First-principles data

With r²SCAN, we obtain for LaYZn2Ge2 in P63/mmc a resistivity temperature coefficient α at 300 K of 0.36 % per K, a volume resistivity at 77 K of 6.0 uOhm cm, a resistivity of a 8 nm nanowire along the most favorable of the three axes at 300 K of 68 uOhm cm, a 300 K current-weighted mean free path of conduction electrons of 14 nm, a transport relaxation time τ$_{tr}$ (Drude model, 300 K) of 26 fs and an electronic heat conductivity λ$_e$ at 300 K by the Wiedemann–Franz–Lorenz law of 20 W m⁻¹ K⁻¹.
With r²SCAN, we obtain for IrMnSi in Pnma, No. 62 a density of 10.71 g/cm3, a decomposition energy (negative if stable) of -122 meV per atom, an atomisation energy per atom of 5.72 eV/atom and an electronic density of states at the Fermi level N(E$_F$) of 0.05 per eV per atom.
Calculations on the (100) facet of Pt$_2$IrB$_2$ in C2/m, No. 12 (12.1 Å film) with GGA-PBEsol yield a surface energy γ of 2.0 J m⁻².
With DD-RSH-CAM, we obtain for NaRbTeI$_6$ in P312, No. 149 a theoretical direct gap E$_g$,dir of 3.535 eV.
Calculations on RhSi$_3$P$_2$ in P1, No. 1 with r²SCAN (remark: signs depend on the cell's orientation) yield a r$_{52}$ of 0.15 pm/V, a r$_{62}$ of 0.11 pm/V, a r$_{51}$ of -0.09 pm/V, a r$_{63}$ of 0.08 pm/V, a r$_{41}$ of 0.03 pm/V and a r$_{13}$ of 0.03 pm/V.
Calculations on AgInO$_5$Se in C2/c, No. 15 with r²SCAN yield an electron DOS mass m$_{de}$ of 0.35 m_0, an effective density of states in the conduction band at 300 K of 5.1e+18 cm^-3, an energy separation between the two lowest conduction bands of 2.06 eV, a hole effective mass of 4.1 m_0, a valence band DOS mass of 3.8 m_0 and an effective density of states in the valence band at 300 K of 1.9e+20 cm^-3.
Calculations on a Ba vacancy defect in double perovskite YBa$_2$SbO$_6$ with r2SCAN with HSE06 band edges (remark: further charges may be stable) yield an unpaired electron number in the q = -1 state of 1 and an unpaired electron number in the q = -2 state of 0.00.
With rev-vdW-DF2, we obtain for Mn$_2$YSi$_2$ in I4/mmm, No. 139 a near-Fermi-level density of states (DOS, window half-width ≈ 0.4 eV) of 0.633 states/eV per atom, a spin polarization near the Fermi level of -4.19 % and a max. atomic spin moment m$_s$ of 1.744 Bohr magnetons. As measured, it has an ordered moment of 2.4 μB (for Mn, 80 K, neutron powder diffraction).
Calculations on Al$_2$Au$_2$MgSc in P-3m1, No. 164 with r²SCAN yield an imaginary part of the dielectric constant due to interband transitions at 0.5 eV of 55, an imaginary part of the dielectric constant due to interband transitions at 0.75 eV of 29, an imaginary part of the dielectric constant due to interband transitions at 1 eV of 15, an imaginary part of the dielectric constant due to interband transitions at 1.25 eV of 13, an imaginary part of the dielectric constant due to interband transitions at 1.5 eV of 17 and an imaginary part of the dielectric constant due to interband transitions at 2 eV of 16.
Calculations on the (001) surface of AgAl in P21/m (13.3 Å film) with HSEsol yield a work function of 4.5 eV.
With PBEsol + spin-orbit coupling, we obtain for NiIr2 in Immm a resistivity temperature coefficient α at 300 K of 0.37 % per K, a volume resistivity at 77 K of 1.8 uOhm cm, a resistivity of a 8 nm nanowire along the most favorable of the three axes at 300 K of 16 uOhm cm, a 300 K current-weighted mean free path of conduction electrons of 5.4 nm, a transport relaxation time τ$_{tr}$ (Drude model, 300 K) of 12 fs and an electronic heat conductivity λ$_e$ at 300 K by the Wiedemann–Franz–Lorenz law of 59 W m⁻¹ K⁻¹.
With r2SCAN-L, we obtain for TaAsP in P2/c (+0.8% uniaxial strain along [010]) a theoretical bandgap energy of 0.0 eV.
With r²SCAN, we obtain for GdSeO$_4$F in Pnma, No. 62 a Néel temperature of 0.71 K, a mean-field ordering temperature of 1.4 K, a T$_{CW}$ of -0.85 K, a bandwidth of the spin-wave dispersion of 0.13 meV, a spin-wave velocity along the fastest direction of 0.054 km/s and a lowest spin-wave speed c$_{min}$ of 0.02 km/s.
With r²SCAN, we obtain for Ba3CaPdO6 in R-3c a theoretical bandgap energy of 2.2 eV.
With r2SCAN+U, we obtain for La3Ti4O12 in Amm2 an E$_f$ of -3.6 eV/atom.
With LDA, we obtain for C8H8OS2 in P-1 (+1.5% biaxial strain in the (001) plane) a harmonic average of the effective mass of holes over crystal directions of 4.055 m_0.
With HSE, we obtain for Rb$_2$TiO$_8$P$_2$ in Pnma, No. 62 a theoretical bandgap energy of 5.8 eV.
With r²SCAN, we obtain for Ag2PbMo2O8 in R-3m an E$_f$ of -1.6 eV/atom.
With r²SCAN, we obtain for Cr$_2$Ta in Fd-3m, No. 227 (+2.25% biaxial strain in the (111) plane, other dimensions held) a near-Fermi-level density of states (DOS, window half-width ≈ 0.2 eV) of 0.884 states/eV per atom and a mean biaxial stress (tension positive) of 11.77 GPa.
With r2SCAN+rVV10, we obtain for BiNaCs in P-1, No. 2 a valence-band separation E$_{v1}$ − E$_{v2}$ of 0.23 eV.
With GGA-PBEsol, we obtain for Ga$_2$Co$_2$Ge in P-3m1, No. 164 an E$_f$ of -0.3 eV/atom.
Calculations on NbFeSr$_4$O$_8$ in Cmmm, No. 65 (at 300 K) with r2SCAN+U yield a lattice thermal conductivity along the a axis within a single 100 nm grain of 2.2 W m⁻¹ K⁻¹, an intragrain lattice thermal conductivity along b for a grain size of 100 nm of 1.6 W m⁻¹ K⁻¹ and a c-axis lattice thermal conductivity of a single 100 nm grain of 2.2 W m⁻¹ K⁻¹.
Calculations on antiperovskite Sc3InN in Pm-3m with optB88-vdW yield a lowest ω$_{opt}$(Γ) (< 0 if imaginary) of 147.5 cm^-1.
Calculations on BeMgTe$_2$ in P-4m2, No. 115 with r2SCAN+rVV10 yield a ∂E$_g$/∂p of -34.4 meV/GPa, a theoretical dE_g/d ln V of 1.64 eV, a theoretical rate of change of the minimum vertical gap with the natural logarithm of volume of 1.64 eV and a bulk modulus (K) of 47.8 GPa.
Calculations on Ga$_6$Mg$_2$La in P6/mmm, No. 191 with r²SCAN yield a d$_{NN}$(Ga–Ga) of 2.37 angstrom, a Mg–Ga nearest-neighbor distance of 3.20 angstrom and a La–Ga nearest-neighbor distance of 3.23 angstrom.
Calculations on a Na atom occupying a K lattice site in HfK$_2$H$_6$ in P-62m, No. 189 (in equilibrium with the phases into which the crystal would decompose) with r2SCAN with HSE06 band edges yield a formation energy for E$_F$ in the middle of the band gap of 0.25 eV.
With r²SCAN, we obtain for LaAu3Ga2 in C2/m a La 5d orbital occupancy per atom of 2.1, a lanthanum 5d band centre (filled states only, Fermi level at zero) of -2.67 eV, a La 4f orbital occupancy per atom of 0.2, a lanthanum 4f band centre (filled states only, Fermi level at zero) of -2.05 eV, an Au 5d orbital occupancy per atom of 9.6 and a gold 5d band centre (filled states only, Fermi level at zero) of -4.95 eV.
With HSE, we obtain for MoV in Pm-3m a theoretical bandgap energy of 0.0 eV.
Calculations on an interstitial Ta atom in h-BN in P6$_3$/mmc, No. 194 (in the growth that favours it most) with r2SCAN+rVV10 with HSE06 band edges yield a formation energy in the +3 charge state with the Fermi level at the valence band maximum of 2.37 eV, a formation energy in the +2 charge state with the Fermi level at the valence band maximum of 1.94 eV, a formation energy in the +1 charge state with the Fermi level at the valence band maximum of 3.92 eV, a formation energy in the 0 charge state with the Fermi level at the valence band maximum of 6.91 eV and a formation energy in the -1 charge state with the Fermi level at the valence band maximum of 11.44 eV.
Calculations on InBY$_4$Sb$_6$ in Cm, No. 8 with r²SCAN yield a lowest ω$_{opt}$(Γ) (< 0 if imaginary) of -112.7 cm^-1.
Calculations on AlFeMn$_2$Ta$_2$ in Cmcm, No. 63 with HISS yield a near-Fermi-level density of states (DOS, window half-width ≈ 0.4 eV) of 0.443 states/eV per atom, a spin polarization near the Fermi level of 15.64 % and a max. atomic spin moment m$_s$ of 3.345 Bohr magnetons.
Calculations on Co on V's site in CaBi6V4O20 in P-1 (site 2i at 0.34 0.38 0.25) with r2SCAN with HSE06 band edges yield a ZPL (h⁺ capture at q = -2) of 2.16 eV, a Franck-Condon shift d$_{FC}$ for capture of a hole by a center of charge -2 of 0.76 eV, a mean phonon energy E$_{ph}$ for capture of a hole by the -2 charge state of 63 meV, a S (Huang–Rhys, lower bound) for h⁺ capture at q = -2 of 12.1, a classical barrier for nonradiative hole capture in charge state -2 of 0.65 eV and a vertical emission energy for radiative hole capture by the -2 state of 1.40 eV.